At the DFT (r2SCAN) level, the iron titanium sulfide FeTiS in No. 216 shows a calculated density of 5.78 g/cm^3, a decomposition energy ΔE_d (compound minus competing phases) of 478 meV/atom and a cohesive energy E_c of 4.72 eV/atom. At the r2SCAN with the coupling to phonons level, TaNbC2 in R-3m shows a linear specific heat coefficient at the r2SCAN level of 5.76 mJ/(mol K²). According to DFT-PBEsol, LiBGeO4 in No. 82 (+1.6% biaxial strain in the (001) plane, other dimensions held) has a m_e* of 0.58 m_e. According to DFT (r2SCAN), the lanthanum manganese copper germanide LaMnCuGe2 in No. 119 has a mean atomic volume of 18.9 Å3/atom. At the DFT-PBE level, the calcium vanadium nitride Ca2VN3 in No. 15 (+0.75% biaxial strain in the (001) plane) shows a computed E_gap of 1.74 eV. At the PET-OMAD-S (machine-learned potential) level, WSi3C4 in P3m1 shows a mean atomic volume of 10.9 Å3/atom. At the r2SCAN+rVV10 level, the thorium sulfide ThS in No. 225 shows a mean atomic volume of 23.2 Å3/atom. Experiment gives ThS (Fm-3m) a volume of 22.80 Å³/atom (diffraction). According to DFT-PBEsol, TaPd2 intermetallic in No. 71 (remark: without LO-TO splitting) has a highest Γ-point phonon frequency of 208 cm-1. At the DFT (r2SCAN) level, the lithium yttrium gold phosphide LiYAu2P2 in No. 164 shows a mean atomic volume of 18.4 Å3/atom. At the DFT (r2SCAN) level, ScHfRh6Be intermetallic in No. 216 shows a calculated density of 10.94 g/cm^3, a decomposition energy ΔE_d (compound minus competing phases) of 36 meV/atom, a cohesive energy E_c of 5.92 eV/atom and an electronic density of states at the Fermi level N(E_F) of 0.54 per eV per atom. At the PBEsol with the coupling to phonons level, RaAgAu intermetallic in No. 187 shows a Sommerfeld constant γ of 2.55 mJ/(mol K²). At the DFT (r2SCAN) level, the sodium niobium molybdenum oxide NaNbMoO6 in No. 4 shows a mean atomic volume of 12.8 Å3/atom. At the DFT-PBEsol level, Ga4SbN3 in No. 215 (remark: doubtful) shows a density of electronic states g(E) within roughly 0.4 eV on either side of the Fermi level of 0.242 states/eV per atom. At the DFT (r2SCAN) level, HfNbSi2O8 in No. 3 shows an enthalpy of formation of -2.92 eV/atom. At the r2SCAN+rVV10 level, 2H-SnS2 in No. 164 shows a magnetic moment per atom of 0.00 μB per atom. According to DFT-PBEsol, RhNiAl2 intermetallic in No. 123 has an intrinsic resistivity at 300 K of 9.9 μΩ-cm.